Calculated properties

- rhombohedral AlGa4PAs4 [R3m], under 2 GPa pressure: DFT (r2SCAN) unit-cell parameter a 3.945 Å, cell length c 48.33 Å, crystallographic density D_x 4.868 g/cm^3, average nearest-neighbour interatomic distance 2.404 Å, ⟨d⟩ from the Al site to its 4 NNs 2.425 Å
- tetragonal La4Bi2Mn2O4Te [I4/mmm]: hybrid DFT (HSE06) cell volume per atom 22.6 A^3/atom
- W3MnB4 [Pmm2], (110) surface: DFT (r2SCAN) surface formation energy 2.63 J m⁻²
- eta-TiNi3 [P6_3/mmc]: DFT (r2SCAN) resistivity temperature coefficient α at room temperature 0.39 % per K, ρ(77 K) 2.4 μΩ-cm, 300 K resistivity of a 8 nm line along the most conductive of the three axes 63 μΩ-cm, current-weighted average electron MFP ⟨ℓ⟩ at room temperature 32 nm, transport relaxation time τ_tr (Drude model, 300 K) 54 fs, electronic heat conductivity λ_e at room temperature by the Wiedemann–Franz–Lorenz law 31 W m-1 K-1
- graphite (C) [P6_3/mmc]: Meep, on r2SCAN+rVV10 ER of the wire-grid polarizer (WGP) at 193 nm 3.6 dB, wire-grid transmission for the passed polarisation at 193 nm 20 %
- monoclinic Li2Sn3SiTe6 [C2/m]: hybrid DFT (HSE06) D(E) averaged from about 0.4 eV below to about 0.4 eV above E_F 0.306 states/eV per atom
- monoclinic SrMg3In [P2_1/m]: DFT (r2SCAN) CIE 1976 lightness 85, a* coordinate in CIELAB color space 0.00, CIELAB b* -2, chroma C* 2
- rhombohedral Ba2LaRuO6 [R-3], -2% uniaxial strain parallel to [11-20]: hybrid DFT (HSE06) (remark: not the ground state) cell volume per atom 15.5 A^3/atom; vs observed: unstrained Ba2LaRuO6 (P-1): volume 15.59 Å³/atom (diffraction)
- monoclinic C17H17N3O2 [Pc]: hybrid DFT (HSE06) calculated band gap 3.11 eV
- monoclinic TaCl3 [C2/m]: PBE0 spin moment at the Ta site 0.00 μB
- monoclinic Y2MoCrC3 [Cm]: DFT (r2SCAN) J_s 0.11 T, spin polarization P at the Fermi energy 21 %
- ScZr2Ti2 [P4/mbm]: DFT (r2SCAN) volume-normalized absorption cross section of a small nanosphere in water (400–700 nm) 13 μm²/μm³, volume-normalized absorption cross section of a small nanosphere in water (700–1350 nm) 4.1 μm²/μm³
- Ba3PbS4 [Pm-3m]: r2SCAN+rVV10 m*_DOS,e 0.92 m_0, DOS effective mass m_d* for holes 0.28 m_0, smallest vertical gap to the next band up among states near the conduction band edge 0.00 eV, effective electron mass m_n* in the direction of lowest mass 0.26 m_0, heaviest principal electron mass 0.26 m_0, energy separation between the CBM and the opposite-spin conduction band edge 0.00 eV
- La3Pd8Cu [R3m]: DFT (r2SCAN) avg. Im ε_inter for λ from 800 to 2500 nm 37
- monoclinic Rb2Mn(HPO4)(H2PO4)F2 [P2_1]: r2SCAN+U on-site magnetic moment m_Mn 3.28 μB
- Ce2Ru2Al [Cmce]: DFT (r2SCAN) bulk modulus −V(∂P/∂V) 84.1 GPa
- monoclinic CsAuTeSe2 [C2/c]: hybrid DFT (HSE06) calculated minimum direct energy gap 1.587 eV, orientationally averaged effective hole mass (harmonic average) 0.431 m_0
- rhombohedral HfCu3SeS3 [R3m]: hybrid DFT (HSE06) cell volume per atom 22.7 A^3/atom
- D024 TiPt3 [P63/mmc]: DFT-PBEsol cell volume per atom 14.8 A^3/atom; vs observed: TiPt3 (P-3m1): volume 14.61 Å³/atom (diffraction)
- HfZn3Ga3 [R-3m]: HSEsol calculated band gap 0.00 eV
- monoclinic TiAs2O7 [P2_1/c]: DFT (r2SCAN) valence-band hole effective mass at an angle of 15° to the reciprocal axis c* 13 m_0, effective mass of holes at 15° to the a-axis 33 m_0, m_h* (∥ b) 38 m_0
- rhombohedral Nb2WTe4Se2 [R3m]: hybrid DFT (HSE06) magnitude of the largest Nb magnetic moment within atomic spheres 0.64 μB
- monoclinic BiScSe3 [P2_1/m]: r2SCAN+SOC (remark: The undoped crystal's own electrons and holes change the coefficient by 10 μV/K or more up to 10¹⁸ per cm³ at 600 K and up to 10¹⁹ at 900 K, and the second set's often at heavier doping and lower temperature too. Those values hang on the gap, and on giving electrons and holes the same relaxation time. r2SCAN usually makes a gap too narrow. HSE06 gives these bands a gap of 0.84 eV) intrinsic conductivity normalised by the relaxation time τ at room temperature 1e-05 ×10¹⁸ per Ω m s, intrinsic conductivity normalised by the relaxation time τ at 600 K 0.012 ×10¹⁸ per Ω m s, intrinsic conductivity normalised by the relaxation time τ at 900 K 0.15 ×10¹⁸ per Ω m s
- hexagonal HfZrSn [P-62m]: DFT (r2SCAN) E_form -0.48 eV atom⁻¹